Computed values

compound, space group, system, functional, remark, result, lab value
ZrRh2Pt(001) surface, #123, "terminated by a half layer of Rh, with ZrPt beneath", r2SCAN meta-GGA, -, work function 4.21 eV, -
CoAuSe4, #10, -, r2SCAN meta-GGA, -, states at the Fermi level per eV per atom of its element (Co 3d) 0.12; states at the Fermi level per eV per atom of its element (Au 5d) 0.037; states at the Fermi level per eV per atom of its element (Se 4p) 0.046, -
Gd3(BO3)2F3, #15, at 600 K, r2SCAN meta-GGA, -, lattice thermal conductivity 1.3 W/(m K); isotopically pure lattice thermal conductivity 1.3 W/(m K); lattice thermal conductivity in 100 nm grains 1.2 W/(m K); lattice thermal diffusivity 0.40 mm²/s; isochoric heat capacity 3.18 MJ/(m³ K); heat capacity weighted anharmonic linewidth percent of frequency 6.9, -
Na2MnGe2Se6, #140, at 300 K, r2SCAN+rVV10, -, median free path (heat carriers) 19 nm; median speed (heat carriers) 1.7 km/s; median lifetime (heat carriers) 8.8 ps, -
ZnPdF6, R-3, -, r2SCAN meta-GGA, -, gap slope with pressure 41.9 meV/GPa; computed gap slope with log volume -1.60 eV; computed least direct gap slope with log volume -1.60 eV; hydrostatic bulk modulus 38.3 GPa, -
Ca2ZnN2, #139, -, r2SCAN meta-GGA, -, band gap at 300 K in r2SCAN 0.79 eV, "optical gap = 1.6 eV (roughly, an indirect gap, at 300 K, by diffuse reflectance, on a polycrystal)"
YBi7Ti6O24, P1, -, r2SCAN shifted to the HSE06 gap, -, refractive index at long wavelengths 2.34; electronic permittivity 5.46; refractive index at 589 nm 2.42; birefringence at long wavelengths 0.049; birefringence at 589 nm 0.058; Abbe number 23, -
MgHgCd2Se4, I-42m, electrons, HSE06 + SOC, -, highest power factor over relaxation time (300 K) 1.4 ×10¹⁰ W/(m K² s); highest power factor over relaxation time (600 K) 3.9 ×10¹⁰ W/(m K² s); highest power factor over relaxation time (900 K) 7.0 ×10¹⁰ W/(m K² s), -
ScHfN, #156, -, PET-OMAD-S (machine-learned potential), -, shear modulus (Hill average) 81.47 GPa; Young's modulus (Hill average) 203.0 GPa; elastic constant C11 260.7 GPa; elastic constant C12 62.59 GPa; elastic constant C13 68.99 GPa; elastic constant C33 275.3 GPa, -
Y2ScAl6, P6/mmm, -, r2SCAN meta-GGA, -, resistivity times mean free path along worst axis 22.5 ×10⁻¹⁶ Ω m², -
BaYInO4, #14, -, r2SCAN meta-GGA, -, mean phonon frequency (Ba) 102 cm-1; mean phonon frequency (Y) 189 cm-1; mean phonon frequency (In) 181 cm-1; mean phonon frequency (O) 363 cm-1, -
delafossite CuAlO2, #166, "W_Al defect, 1 in 13", r2SCAN meta-GGA, doubtful: two programs disagree under PBEsol, largest spin moment on one atom 1.611 μB, -
Ba3Sc2H2O5, I4/mmm, at 300 K, r2SCAN meta-GGA, -, lattice thermal conductivity within one 100 nm grain (a) 5.0 W/(m K); lattice thermal conductivity within one 100 nm grain (b) 5.0 W/(m K); lattice thermal conductivity within one 100 nm grain (c) 1.1 W/(m K), -
RbMnO4, #62, free carriers (electrons), HSE06 + SOC, "The electrons are so heavy that they may hop rather than move in bands, which the calculation assumes", Seebeck coefficient at 900 K (doping 1e+18 per cm³) -850 μV/K; Seebeck coefficient at 900 K (doping 1e+19 per cm³) -651 μV/K; Seebeck coefficient at 900 K (doping 1e+20 per cm³) -453 μV/K; Seebeck coefficient at 900 K (doping 1e+21 per cm³) -254 μV/K, -
ZnCoPdO4, #74, at 300 K, r2SCAN+U, -, lattice thermal conductivity 21 W/(m K); isotopically pure lattice thermal conductivity 22 W/(m K); lattice thermal conductivity in 100 nm grains 9.9 W/(m K); lattice thermal diffusivity 7.3 mm²/s; isochoric heat capacity 2.91 MJ/(m³ K); heat capacity weighted anharmonic linewidth percent of frequency 1.1, -
C9H6CrO3, P21/m, "Cl on O's site, site 4f at 0.43 0.06 0.28", DD-RSH-CAM, -, transition level above valence band (+1/0) 2.49 eV; transition level below conduction band (+1/0) 3.42 eV; transition level above valence band (0/-1) 4.91 eV; transition level below conduction band (0/-1) 1.00 eV, -
InAl3Ga3P4Sb3, #8, "+3% biaxial strain in the (001) plane, other dimensions held", HSE06 hybrid DFT, -, mean distance to the nearest neighbour 2.487 Å; shortest distance from Ga to its first shell of neighbours 2.426 Å; longest distance from Ga to its first shell of neighbours 2.729 Å, -
O-Ti2NbAl(110) surface, -, -, RPBE, -, adsorption energy of whole N2 in RPBE -2.58 eV, -
Sr2GeO4, #139, -, r2SCAN shifted to the HSE06 gap, -, refractive index at 589 nm (across c) 1.90; refractive index at 589 nm (along c) 1.92, -
Y4Mg3Cu2, #12, -, r2SCAN meta-GGA, -, permittivity at 633 nm (ε1) -4.6; permittivity at 633 nm (ε2) 16, -
R-3m PtCoO2(01-12) on I41/amd NbBO4(100), -, -, r2SCAN+rVV10, -, shortest distance across 1.92 Å; interface dipole -0.28 eV, -
Ti3SnO8, P2, holes, r2SCAN + SOC, -, Seebeck coefficient at 600 K (doping 1e+18 per cm³) 820 μV/K; Seebeck coefficient at 600 K (doping 1e+19 per cm³) 622 μV/K; Seebeck coefficient at 600 K (doping 1e+20 per cm³) 425 μV/K; Seebeck coefficient at 600 K (doping 1e+21 per cm³) 239 μV/K, -
RbEu(SO4)2, #15, at 600 K, r2SCAN meta-GGA, -, lattice thermal conductivity 0.77 W/(m K); isotopically pure lattice thermal conductivity 0.77 W/(m K); lattice thermal conductivity in 100 nm grains 0.74 W/(m K); lattice thermal diffusivity 0.31 mm²/s; isochoric heat capacity 2.53 MJ/(m³ K); heat capacity weighted anharmonic linewidth percent of frequency 6.4, -
TiCrGaC, #186, -, r2SCAN meta-GGA, -, largest spin moment within a sphere 1.49 μB; best other order less best altermagnet -10 meV per magnetic atom, -
La8As3NS3, R-3m, -, r2SCAN+rVV10, -, net moment 0.09 μB per atom, -
Sr3UPu2P6, #12, -, r2SCAN+rVV10, -, computed band gap with spin-orbit coupling 0.00 eV, -
Se2F, #1, -, r2SCAN+rVV10 shifted to the HSE06 gap, -, refractive index at long wavelengths 2.69; electronic permittivity 7.26; refractive index at 589 nm 3.43; birefringence at long wavelengths 0.971; birefringence at 589 nm 2.296; onset of direct absorption at 1 per μm 1.88 eV, -
ZrTiSi2, Pmm2, -, r2SCAN meta-GGA, -, density of states within about 0.4 eV of the Fermi level 0.519 states/eV per atom, -
AlGa2P2Sb, #8, -, DFT (PBEsol), -, lowest optical phonon at the zone centre (negative if imaginary) 69.68 cm⁻¹, -
BaPt3Ge2, #12, -, r2SCAN meta-GGA, -, plasma frequency 2.65 eV; rms Fermi velocity 3.54 ×10⁵ m/s; resistivity times mean free path 27.5 ×10⁻¹⁶ Ω m²; lowest plasma frequency 2.03 eV; highest plasma frequency 3.19 eV; resistivity times mean free path along best axis 19.5 ×10⁻¹⁶ Ω m², -
RaBi6O4(PO4)4, #2, -, r2SCAN meta-GGA, -, field gradient Vzz (Ra) -9.69 ×10²¹ V/m²; field gradient's asymmetry (Ra) 0.80, -
NbOI2, #5, at 300 K, r2SCAN+rVV10, -, cubic forces at classical thermal displacements percent of harmonic 17; four phonon percent of heat carrying phonons scattering 10; tunnelling percent of conductivity 1, -